First-principles data

## FeLiF6 in P4_2nm
HSE06 results
computed smallest valence-to-conduction band separation at the same k-point: 3.87 eV

## MgSO3·6H2O in R3
HSE06 results
computed smallest valence-to-conduction band separation at the same k-point: 6.79 eV
computed band gap with SOC: 6.58 eV

## TiCd2O4 in Pbam
HSE06 results
computed smallest valence-to-conduction band separation at the same k-point: 3.10 eV
computed band gap with SOC: 3.09 eV

## La2MnAlS6 in P21/c
HSE06 results
computed smallest valence-to-conduction band separation at the same k-point: 1.25 eV

## CoAl3O6 in R3
r2SCAN results
computed smallest valence-to-conduction band separation at the same k-point: 2.47 eV

## YAg3Sc2Te6 in C2/m
HSE06 results
computed smallest valence-to-conduction band separation at the same k-point: 1.58 eV
computed band gap with SOC: 0.90 eV
computed Eg^dir (with SOC): 1.48 eV

## SnCuY3S7 in P6_3
HSE06 results
computed smallest valence-to-conduction band separation at the same k-point: 2.55 eV
computed band gap with SOC: 2.55 eV
computed Eg^dir (with SOC): 2.55 eV

## Co4Ni3YO12 in Im-3
HSE06 results
computed smallest valence-to-conduction band separation at the same k-point: 2.37 eV

## KPO2NH in R-3
HSE06 results
computed smallest valence-to-conduction band separation at the same k-point: 7.17 eV
computed band gap with SOC: 7.14 eV

## Na3TeF in Pm-3m
r2SCAN results
computed smallest valence-to-conduction band separation at the same k-point: 3.28 eV

## AgSbSe2 in R-3m
HSE06 results
computed smallest valence-to-conduction band separation at the same k-point: 0.97 eV
computed band gap with SOC: 0.22 eV
computed Eg^dir (with SOC): 0.90 eV
measured: AgSbSe2 (Fm-3m): band gap = 0.58 eV (298 K)

## Cd4Te4O14 in P-1
HSE06 results
computed smallest valence-to-conduction band separation at the same k-point: 3.62 eV
computed band gap with SOC: 3.60 eV
computed Eg^dir (with SOC): 3.61 eV

## Rb5As2Br2 in Cmce
HSE06 results
computed smallest valence-to-conduction band separation at the same k-point: 0.70 eV

## MoRb2I2Cl4 in I4/mmm
HSE06 results
computed smallest valence-to-conduction band separation at the same k-point: 1.36 eV

## C14H12FeN2O6 in C2/c
r²SCAN+rVV10 results
computed smallest valence-to-conduction band separation at the same k-point: 1.11 eV

## BaAuScSe3 in P21/m
HSE06 results
computed smallest valence-to-conduction band separation at the same k-point: 0.90 eV
computed band gap with SOC: 0.85 eV
computed Eg^dir (with SOC): 0.85 eV

## K4SrI6 in R-3c
HSE06 results
computed smallest valence-to-conduction band separation at the same k-point: 4.79 eV

## Zn2OSe in I-42d
HSE06 results
computed smallest valence-to-conduction band separation at the same k-point: 1.84 eV
computed band gap with SOC: 1.81 eV

## GaIn2Cl3 in P-1
r²SCAN+rVV10 results
computed smallest valence-to-conduction band separation at the same k-point: 1.41 eV

## ordered SeI0.5Br0.5 in C2/c
HSE06 results
computed smallest valence-to-conduction band separation at the same k-point: 1.15 eV
computed band gap with SOC: 1.10 eV
computed Eg^dir (with SOC): 1.13 eV

## TaZrPbTlO6 in R3m
HSE06 results
computed smallest valence-to-conduction band separation at the same k-point: 3.19 eV
crystallographic density Dx: 9.28 g/cm^3
ΔE vs. competing phases: 66 meV atom⁻¹

## C10H16Cl2N2O4 in P2_1/c
HSE06 results
computed smallest valence-to-conduction band separation at the same k-point: 2.53 eV
computed band gap with SOC: 2.52 eV

## RbTiF4 in P4/nmm
r2SCAN results
computed smallest valence-to-conduction band separation at the same k-point: 1.23 eV
computed band gap with SOC: 1.23 eV

## C10H8N8Pt in C2/c
HSE06 results
computed smallest valence-to-conduction band separation at the same k-point: 2.89 eV
computed band gap with SOC: 2.80 eV
computed Eg^dir (with SOC): 2.82 eV

## Eu2(C4O4)2(C2O4)·4H2O in P2_1/c
HSE06 results
computed smallest valence-to-conduction band separation at the same k-point: 1.57 eV

## AuRb5Br4 in I4/mmm
HSE06 results
computed smallest valence-to-conduction band separation at the same k-point: 3.44 eV
computed band gap with SOC: 3.39 eV
computed Eg^dir (with SOC): 3.39 eV

## NiAs-type MnSe in P6_3/mmc
HSE06 results
computed smallest valence-to-conduction band separation at the same k-point: 2.65 eV
measured: MnSe (F-43m): band gap = 3.4 eV (film)

## C24H32Br6N4Pb in P-1
r²SCAN+rVV10 results
computed smallest valence-to-conduction band separation at the same k-point: 2.94 eV
computed band gap with SOC: 2.89 eV

## NpPrK2O6 in Fm-3m
HSE06 results
remark: 4f levels left out
computed smallest valence-to-conduction band separation at the same k-point: 3.20 eV
computed band gap with SOC: 2.79 eV
computed Eg^dir (with SOC): 2.80 eV

## C5H4CuN3O in Pnma
HSE06 results
computed smallest valence-to-conduction band separation at the same k-point: 2.19 eV
computed band gap with SOC: 2.12 eV

## Ga4Ca3O9 in P-1
HSE06 results
computed smallest valence-to-conduction band separation at the same k-point: 4.72 eV
crystallographic density Dx: 4.06 g/cm^3
ΔE vs. competing phases: 10 meV atom⁻¹

## TaOAt2 in C2/m
HSE06 results
computed smallest valence-to-conduction band separation at the same k-point: 1.54 eV
computed band gap with SOC: 1.15 eV
computed Eg^dir (with SOC): 1.30 eV